Calculations on beryllium aluminate (Fd-3m) (compare: structure) with PBE yield a volume per atom (PBE) of 8.36 Å3/atom and a formation energy ΔEf at the Perdew–Burke–Ernzerhof level of -2.874 eV/atom. As measured, BeAl2O4 (Pnma) has a volume of 8.12 Å³/atom (298 K, diffraction). As measured, BeAl2O4 (chrysoberyl, Pnma) has a formation enthalpy of -2300.8 kJ/mol, or -3.4066 eV/atom (298 K). With PBE, we obtain for yttrium dodecaboride (Fm-3m) (compare: mixture) a volume per atom (PBE) of 8.10 Å3/atom and a formation energy ΔEf at the Perdew–Burke–Ernzerhof level of -0.250 eV/atom. In the lab, YB12 (Fm-3m) shows a volume of 8.11 Å³/atom (diffraction). With PBE, we obtain for epsilon-dititanium nitride (compare: elements) a volume per atom (PBE) of 12.40 Å3/atom and a formation energy ΔEf at the Perdew–Burke–Ernzerhof level of -1.319 eV/atom. In experiments on Ti2N (P42/mnm), the volume is 12.37 Å³/atom (diffraction) and the formation enthalpy is -397.4 kJ/mol, or -1.373 eV/atom (handbook value quoted as experimental). With PBE, we obtain for MgZnTi2O6 (R3) (compare: mixture) a volume per atom (PBE) of 10.58 Å3/atom and a formation energy ΔEf at the Perdew–Burke–Ernzerhof level of -2.665 eV/atom.